## Nb5Ag3 (Cmm2), constrained to the W5Ag3 lattice
r²SCAN results
mean NN distance: 2.721 angstrom
average first-shell bond length around the Nb site: 2.907 angstrom

## Ta3C2P (P6_3/mmc)
r²SCAN results
bulk modulus K: 286 GPa

## W2O3(PO4)2 (Pnma), F on O's site, site 4c at 0.49 0.25 0.11, in the growth that favours it most
r²SCAN with HSE06 band edges results
remark: further charges may be stable
midgap formation energy: -1.13 eV

## Cu8Al7BO16 (R-3m)
B3LYP results
cell volume per atom: 10 A^3/atom

## MgInGa6 (P4/mmm)
r²SCAN results
ε2^inter(0.5 eV): 214
ε2^inter(0.75 eV): 157
ε2^inter(1 eV): 124
ε2^inter(1.25 eV): 68
ε2^inter(1.5 eV): 44
ε2^inter(2 eV): 17

## CrPaF6 (I4/mmm)
r²SCAN+U results
nearest-neighbour Cr–F distance: 1.97 angstrom
nearest-neighbour Pa–F distance: 2.19 angstrom

## TiPd2Au2 (C2/m)
r²SCAN results
N_3d(EF) of Ti in states/(eV·Ti atom): 1.19
N_4d(EF) of Pd in states/(eV·Pd atom): 0.21
N_5d(EF) of Au in states/(eV·Au atom): 0.076

## Mg2In8Al (P4/mmm)
r²SCAN results
volume-specific absorption cross-section σ_abs/V of a small sphere in H₂O (400–700 nm): 4.5 μm²/μm³
volume-specific absorption cross-section σ_abs/V of a small sphere in H₂O (700–1350 nm): 1.2 μm²/μm³

## YCuS2 (Pnma)
r²SCAN with spin–orbit coupling results
ratio of a-axis electrical conductivity to relaxation time at 900 K without doping: 2.5e-05 ×10¹⁸ per Ω m s
conductivity-to-relaxation-time ratio (undoped, b direction, 900 K): 0.00020 ×10¹⁸ per Ω m s
intrinsic electrical conductivity in the c direction divided by the relaxation time at 900 K: 4.8e-05 ×10¹⁸ per Ω m s

## La4Sb2N2Se (C2/m)
r²SCAN+rVV10 results
solar absorptance αs (opaque): 71 %
T_vis of a 10 nm film: 55 %
hyperbolic window width: 0.04 eV
average imaginary part of the interband relative permittivity (800–2500 nm): 1.9

## B4PAs2Sb (Pmm2), (100)-plane biaxial strain: -0.5%
r²SCAN results
a-axis lattice constant: 3.421 angstrom
unit-cell parameter b: 3.402 angstrom
lattice constant c: 9.674 angstrom
crystallographic density Dx: 5.101 g cm⁻³
mean NN distance: 2.065 angstrom
minimum first-shell distance around P: 2.004 angstrom

## Al2TeS2 (Cc)
r²SCAN results
cell volume per atom: 25 A^3/atom

## C6H4Cl2N2NiO (P2/c)
r²SCAN+rVV10 results
cell volume per atom: 11 A^3/atom
measured: volume 11.98 Å³/atom (293 K, diffraction)

## Sr6SnO8 (Fm-3m), Al substitutional on Sn, at the chemical potential limit most favorable to the defect
r²SCAN with HSE06 band edges results
remark: further charges may be stable
formation energy at the VBM for charge state +1: 1.63 eV
formation energy at the VBM for charge state 0: 2.33 eV
formation energy at the VBM for charge state -1: 3.90 eV

## pyrochlore yttrium dititanate
LDA results
cell volume per atom: 11 A^3/atom
measured: volume 11.70 Å³/atom (293 K, diffraction)

## CuSbAs2 (I-42d)
PBEsol results
lowest optical-branch frequency at the BZ center (negative for an imaginary mode): 57.73 1/cm

## Ta8Ru3Cu (P4/mmm)
r²SCAN results
bulk modulus K: 238 GPa

## alpha-stannous pyrophosphate
r²SCAN results
conduction-band effective mass at 19° from [101]: 0.66 m0
electron m* (∥ b): 1.0 m0
conduction-band effective mass at 3° from [10−1]: 1.0 m0

## Sc3MoO6 (R-3)
r²SCAN+U results
root-mean-square displacement of Sc along one axis at 298 K: 0.063 angstrom
root-mean-square displacement of Mo along one axis at 298 K: 0.057 angstrom
root-mean-square displacement of O along one axis at 298 K: 0.073 angstrom

## BaAuZnGa2 (I-4m2)
r²SCAN results
rigidity modulus: 20.0 GPa
Young's modulus of elasticity: 54.0 GPa
lateral contraction ratio ν: 0.35
crystallographic density Dx: 7.96 g cm⁻³
bulk modulus of elasticity: 59.2 GPa
universal anisotropic index: 1.2

## Ca2Pt3Si (R-3m)
MACE-MPA-0 (machine-learned potential) results
cell volume per atom: 18 A^3/atom

## LaZn9Al2 (I41/amd)
r²SCAN results
Drude plasma energy ħΩ_p: 3.74 eV
root-mean-square Fermi velocity: 6.39 ×10⁵ m/s
ρλ: 23.8 ×10⁻¹⁶ Ω m²
lowest Drude plasma frequency: 3.40 eV
largest intraband plasma frequency: 4.35 eV
ρλ along the most favorable axis: 18.1 ×10⁻¹⁶ Ω m²

## Ruddlesden-Popper Ca3Ti2O7 (100)/tetragonal AlGaAs2 (001) [zincblende (100)]
r²SCAN+rVV10 results
shortest interatomic distance across the interface: 1.89 angstrom

## ordered inverse spinel magnesium indium oxide (P4_122)
r²SCAN results
elastic compliance sum S11 + S12 at 0 K: 6.19 1/TPa
S13 at 0 K: -3.96 1/TPa
S33 at 0 K: 10.1 1/TPa